Calculated properties

With hybrid DFT (HSE06), we obtain for monoclinic K3Ba2UO6 in C2/m a computed band gap of 3.51 eV.

Calculations on the trigonal Y2C (11-20) surface in P-3m1 (film 3.5 angstroms in thickness) with DFT (PBEsol) yield a surface energy of 1.11 J/m².

Calculations on holes in trigonal BaAl2Ti2O8 in P-3 with r²SCAN + SOC yield a Seebeck coefficient at 900 K (doping 1e+18 per cm³) of 879 μV/K, a Seebeck coefficient at 900 K (doping 1e+19 per cm³) of 681 μV/K, a Seebeck coefficient at 900 K (doping 1e+20 per cm³) of 482 μV/K and a Seebeck coefficient at 900 K (doping 1e+21 per cm³) of 284 μV/K.

Calculations on a TaB (010)/ZrN (100) stack with r²SCAN+rVV10 yield a work of separation of 6.16 J/m², a shortest distance across of 2.18 Å and a contact potential of 2.10 eV.

With DFT (r2SCAN), we obtain for the rhombohedral NiTi3S6 (10-10) surface in R-3 (outermost layer NiTi3S6, subsurface NiTi3S6) a work function of 5.09 eV.

With r²SCAN+rVV10, we obtain for monoclinic K3LiU2S6 in C2/m a spin polarisation of current of 100 %.

With r²SCAN+U, we obtain for FrMnGaF6 in Imma an energy above hull of 0.0 meV/atom, a density of 5.22 g/cm³ and a formation energy with spin-orbit coupling of -3.024 eV/atom.

With PBEsol+DMFT at 600 K with a fixed double counting, we obtain for rhombohedral KNbTe2 in R-3m (double counting: fixed, bands: pbesol, kelvin: 600) a magnetic ions' share of the states at the poorer edge of the gap by DMFT, taken as 0 if there is no gap or a wide band sets it of 0.00 %.

Calculations on hexagonal BaAgP in P63/mmc with DFT (r2SCAN) yield a density of 5.84 g/cm³, an energy above competing phases of -64 meV/atom and a cohesive energy of 3.65 eV/atom.

Calculations on the neutral magnesium vacancy (V_Mg) in monoclinic Mg2Ga3AlO8 in C2/m (supercell size: 28 atoms) with optB88-vdW yield a computed widest gap near the Fermi level of 2.543 eV and a computed gap between filled and empty levels of 0.000 eV.

Calculations on orthorhombic Bi3GaO6 in Cmc21 with r²SCAN shifted to the HSE06 gap yield an onset of direct absorption at 1 per μm of 3.92 eV, a computed onset above band gap of 0.23 eV, an onset of direct absorption at 10 per μm of 4.10 eV, a direct absorption at 589 nm of 0.00 per μm and an efficiency of an ideal solar cell 0.5 μm thick by direct absorption of 0.1 %.

With DFT (r2SCAN), we obtain for hexagonal Pd6Ga2As in P-62m a plasma frequency of 4.67 eV, a rms Fermi velocity of 6.04 ×10⁵ m/s, a resistivity times mean free path of 14.4 ×10⁻¹⁶ Ω m², a lowest plasma frequency of 4.29 eV, a highest plasma frequency of 5.35 eV and a resistivity times mean free path along best axis of 11.2 ×10⁻¹⁶ Ω m².

With DFT (r2SCAN), we obtain for rhombohedral Zr2V17 in R-3m a nearest neighbours (V–V) of 2.36 Å and a nearest neighbours (Zr–V) of 2.98 Å.

Calculations on electrons in YCu2ScO2Se2 in P4mm with r²SCAN + SOC (remark: The undoped crystal's own electrons and holes change the coefficient by 10 μV/K or more up to 10¹⁸ per cm³ at 900 K, and the second set's often at heavier doping and lower temperature too. Those values hang on the gap, and on giving electrons and holes the same relaxation time. r2SCAN usually makes a gap too narrow. HSE06 gives these bands a gap of 2.10 eV) yield a Seebeck coefficient at 600 K (doping 1e+18 per cm³) of -648 μV/K, a Seebeck coefficient at 600 K (doping 1e+19 per cm³) of -450 μV/K, a Seebeck coefficient at 600 K (doping 1e+20 per cm³) of -253 μV/K and a Seebeck coefficient at 600 K (doping 1e+21 per cm³) of -79 μV/K.

Experimentally, InS (orthorhombic, Pnnm) has a smallest direct gap of 2.58 eV (single crystal, 10 K, optical absorption) and a density of 5.2 g/cm³ (298 K). Experimentally, InS (β, orthorhombic, Pnnm) has a band gap of 2.07 eV (indirect). Calculations on rhombohedral InS in R3m with HSE06+D3 yield a computed least direct gap of 1.67 eV, a computed band gap with spin-orbit coupling of 1.67 eV, a density of 4.81 g/cm³ and an energy above competing phases of 28 meV/atom.

With DFT (PBEsol), we obtain for the orthorhombic RaAg2SnSe4 (100) surface in I222 (film 10.5 angstroms in thickness) (remark: doubtful: the cells may differ in a second way, such as a distortion that only some of them made, so their differences needn't come from the stated change) a computed smallest direct gap of 0.710 eV.